Ac2AgNiO6 (space group P2_1/c)
functional: r2SCAN+U
volume: 13.1 Å^3/atom

Ta3Nb2CrC6 (space group P3m1), -1.5% uniaxial strain along [1-100]
functional: PBEsol
DOS near EF (about ±0.4 eV): 0.403 states/eV per atom
spin polarization around the Fermi energy: 16.21 %
maximum local spin moment: 1.606 μ_B
E_strain: 3.675 meV/atom
axial stress under uniaxial loading (tensile positive): -7.279 GPa

YAcW2N6 (space group C2/c)
functional: r2SCAN
W–N nearest-neighbor distance: 1.79 Å
Y–N nearest-neighbor distance: 2.34 Å
Ac–N nearest-neighbor distance: 2.61 Å

Na6OCl4 (space group R-3c)
functional: r2SCAN
Na–O nearest-neighbor distance: 2.23 Å
Na–Cl nearest-neighbor distance: 2.72 Å

Ag2ZrS3 (space group C2/m)
functional: r2SCAN
Ag 4d orbital occupancy per atom: 9.8
mean energy of the filled silver 4d states measured from the valence band edge: -3.62 eV
Zr 4d orbital occupancy per atom: 2.6
S 3p orbital occupancy per atom: 4.8
mean energy of the filled sulfur 3p states measured from the valence band edge: -2.94 eV

CuS (space group P6_3mc), +2.4% biaxial strain in the (0001) plane, other dimensions held
functional: PET-OMat-S (machine-learned potential)
remark: without LO-TO splitting
highest optical phonon frequency at Γ: 289 cm^-1
measured: CuS (hexagonal, P63/mmc): highest zone-centre phonon = 474 cm⁻¹ (film, Raman spectroscopy)

HfAlC2 (space group P4/mmm)
functional: r2SCAN
volume: 11.4 Å^3/atom

LiZnAsO4·H2O (space group Pna21)
functional: r2SCAN
single-crystal elastic constant C44: 28.3 GPa
single-crystal elastic constant C55: 17.1 GPa
single-crystal elastic constant C66: 20.7 GPa

Zn4NiMnGa2 (space group P4/mmm)
functional: SevenNet-l3i5 (machine-learned potential)
remark: not the ground state
lowest Γ-point phonon frequency excluding acoustic modes (imaginary reported as negative): -59.91 cm^-1

Hf(BH4)4 (space group P-43m)
functional: r2SCAN+rVV10
me*: 1.20 m0

FeC6O2N6H8 (space group C2/m)
functional: r2SCAN+rVV10
average spin moment ms per Fe site including the moments it induces: 4 μ_B

CuC2O4·3H2O (space group Pcca)
functional: r2SCAN+SOC
net spin magnetization: 0.08 T

CuTe2 (space group Pa-3)
functional: PBEsol+SOC
vF,rms: 0.42 ×10⁶ m/s
logarithmic average phonon frequency ω_log: 9.6 meV
ħω̄_2: 11 meV
λ⟨ω²⟩: 63 meV²
phonon energy at which the cumulative electron-phonon coupling λ(ω) reaches half its total: 9.0 meV
energy of the highest-frequency phonon mode: 18 meV

BaMn2AsN (space group Cmcm)
functional: r2SCAN
volume: 18.8 Å^3/atom

Hf2MnIr (211) (space group Fm-3m), no spin
functional: r2SCAN
E_vac − EF: 3.61 eV

CaLaZnTaO6 (space group Cm)
functional: SevenNet-0+D3(BJ) (machine-learned potential)
G_VRH: 49.62 GPa
VRH-averaged elastic modulus E: 133.4 GPa
Poisson's ratio from the Hill-averaged bulk and shear moduli: 0.345
polycrystalline P-wave velocity: 5.507 km s⁻¹
transverse sound velocity vt of the polycrystalline aggregate: 2.682 km s⁻¹
Debye characteristic temperature from elastic data: 386.0 K

LiNiO2 (space group I4_1/amd)
functional: r2SCAN+U
energy relative to competing phases: 8 meV/atom

HfNbRh6 (space group P-6m2), Au substituting for Rh (site 2 of 2), 1 in 18
functional: LDA
remark: doubtful: it includes the strain energy of another functional's geometry
ΔE_sub: 0.27 eV

HfPtAl (space group P-62m)
functional: r2SCAN
400–700 nm absorption cross section per volume of a sphere in water in the small-particle limit: 14 μm²/μm³
700–1350 nm absorption cross section per volume of a sphere in water in the small-particle limit: 5.2 μm²/μm³

HfNbS3Te (space group P3m1), +1.5% uniaxial strain along [1-100]
functional: revTPSS
DOS near EF (about ±0.2 eV): 0.545 states/eV per atom

Sc8C3As2 (space group C2/m)
functional: r2SCAN
Sc 3d orbital occupancy per atom: 1.8
band center ε_3d − EF of occupied Sc states: -2.21 eV
C 2p orbital occupancy per atom: 3.5
band center ε_2p − EF of occupied C states: -2.70 eV
As 4s orbital occupancy per atom: 1.6
band center ε_4s − EF of occupied As states: -11.32 eV

HfSn4S6Se4 (space group P3m1), +0.75% biaxial strain in the (0001) plane
functional: DSH
calculated lowest direct band-gap energy E_dir: 1.900 eV

Zr2Si (space group I4/mcm), +1.5% uniaxial strain along [001]
functional: LDA
DOS near EF (about ±0.2 eV): 0.598 states/eV per atom

CoNi3 (space group Pmmm), (012) surface, ending in CoNi3 over CoNi3
functional: r2SCAN
tensile surface stress τ averaged over in-plane directions: 2.1 N/m